Calculated properties

Task: estimate the SevenNet-0 (machine-learned potential) result for EuZnSbF (P4/nmm).
Answer: K0 51 GPa

Task: estimate the r²SCAN result for orthorhombic AlMg2Sc (Pmmm).
Answer: K0 59 GPa

Task: estimate the r²SCAN+D4 result for trigonal GeSb4Te4 (P-3m1).
Answer: K0 33 GPa

Task: estimate the r²SCAN result for tetragonal AsCu3Te4 (I-42m).
Answer: K0 57 GPa

Task: estimate the r²SCAN result for tetragonal CaCoGe (P4/nmm).
Answer: K0 65 GPa

Q: What does MACE-MPA-0 (machine-learned potential) give for tetragonal Ag2AlIn5 (I4/mmm)?
A: The K0 is 47 GPa.

Task: estimate the LDA result for cubic CdO (Fm-3m) (at the lattice parameters of CaO).
Answer: K0 124 GPa
In experiments on CdO (Fm-3m), the bulk modulus is 150 GPa (powder, high-pressure X-ray diffraction).

Q: What does r²SCAN give for antiperovskite AuK3O?
A: The K0 is 22 GPa.

Q: What does SevenNet-l3i5 (machine-learned potential) give for trigonal C2GeNb (P3m1)?
A: The K0 is 177 GPa.

Q: What does r²SCAN give for hexagonal In3Nb3Rh2 (P-62m)?
A: The K0 is 161 GPa.

Q: What does r²SCAN give for tetragonal Al3CoRu2 (P4/mmm)?
A: The K0 is 199 GPa.

Task: estimate the GGA-PBEsol result for BaYSe2F (P4/mmm).
Answer: K0 60 GPa

Q: What does r²SCAN give for orthorhombic Br3InSn (Pnma)?
A: The K0 is 19 GPa.

Q: What does r²SCAN give for Fe3Al (P4/mmm)?
A: The K0 is 151 GPa.
In experiments on Fe3Al (Fm-3m), the bulk modulus is 147 GPa (sound velocities).

Task: estimate the EAM (force field) result for Ag.
Answer: K0 104 GPa
Measurements on it find a bulk modulus of 100.7 GPa (fcc).

Q: What does vdW-DF3-opt1 give for Ti2N2O (I4/mmm)?
A: The K0 is 179 GPa.